Task: estimate the DFT (r2SCAN) result for Mo2Al4O9 (space group P-3c1).
Answer: shear modulus μ 133 GPa and Young's modulus of elasticity 337 GPa

Task: estimate the r²SCAN+U shifted to the HSE06 gap result for Mo3Fe2O12 (space group P-1).
Answer: zero-frequency electronic refractive index 2.08, high-frequency dielectric constant 4.31, index of refraction at 589 nm 2.16, optical anisotropy Δn in the long-wavelength limit 0.065, birefringence at a wavelength of 589 nm 0.072 and Abbe number 17

Q: What does r²SCAN shifted to the HSE06 gap give for SrSn2F6 (space group C2/c)?
A: The zero-frequency electronic refractive index is 1.75, the high-frequency dielectric constant is 3.06, the index of refraction at 589 nm is 1.79, the optical anisotropy Δn in the long-wavelength limit is 0.083, the birefringence at a wavelength of 589 nm is 0.106 and the Abbe number is 23.

Task: estimate the r²SCAN+rVV10 with HSE06 band edges result for Br vacancy in C15H12Br2N2O3 (space group Cc) (site 4a at 0.09 0.27 0.56).
Answer: trap level E_t − E_v (0/-) 2.71 eV and trap depth E_c − E_t (0/-) 0.47 eV

Task: estimate the hybrid DFT (HSE06) result for BaCs2P2O6 (space group R-3m).
Answer: calculated smallest direct band-gap energy E_g,dir 6.52 eV

Q: What does DFT (r2SCAN) give for Mg2AsN3 (space group Cmc2_1) (evaluated at temperature T = 300 K)?
A: The lattice component of thermal conductivity (κ_l) is 43 W/m-K, the monoisotopic lattice thermal conductivity is 44 W/m-K, the phonon thermal conductivity κ_ph in grains of size 100 nm is 20 W/m-K, the thermal diffusivity of the lattice is 18 mm²/s, the volumetric heat capacity at constant volume is 2.39 MJ/(m³ K) and the heat-capacity-weighted anharmonic phonon linewidth as a percentage of frequency is 0.62.

Q: What does WC give for CuCo2Ta3 (space group P-3m1)?
A: The electronic density of states near the Fermi level (within about 0.2 eV) is 0.798 states/eV per atom.

Q: What does DFT (r2SCAN) give for wurtzite ZnS (space group P6_3mc)?
A: The stiffness coefficient c11 is 128 GPa, the stiffness coefficient c12 is 59.1 GPa, the stiffness coefficient c13 is 45.0 GPa, the stiffness coefficient c33 is 152 GPa and the stiffness coefficient c44 is 29.6 GPa.
Experiment gives it a C11 of 122 GPa (single crystal, ultrasonic), a C12 of 66.3 GPa, a C13 of 45 GPa (wurtzite (2H), single crystal, 298 K), a C33 of 138 GPa (single crystal, ultrasonic) and a C44 of 28.6 GPa.

Task: estimate the DFT (r2SCAN) result for MoW6Nb (space group P4/mmm).
Answer: electron-phonon resistivity at 300 K 5.9 uOhm cm

Q: What does DFT (r2SCAN) give for GaRu2As (space group P4/mmm)?
A: The ε_2^inter(3 eV) is 22 and the ε_2^inter(5 eV) is 7.0.

Task: estimate the DFT (r2SCAN) result for In4Ir2Y5 (space group Pbam).
Answer: calculated E_g (with SOC) 0.00 eV

Q: What does DFT (r2SCAN) give for Mo2AlBi3O12 (space group C2/c)?
A: The EFG V_zz (Al) is 1.91 ×10²¹ V/m², the Al-site field-gradient asymmetry parameter is 0.33, the magnitude of the Al quadrupole coupling constant is 6.78 MHz, the highest zero-field quadrupole resonance frequency of the Al nuclei is 1.99 MHz, the EFG V_zz (Mo) is 6.41 ×10²¹ V/m² and the Mo-site field-gradient asymmetry parameter is 0.27.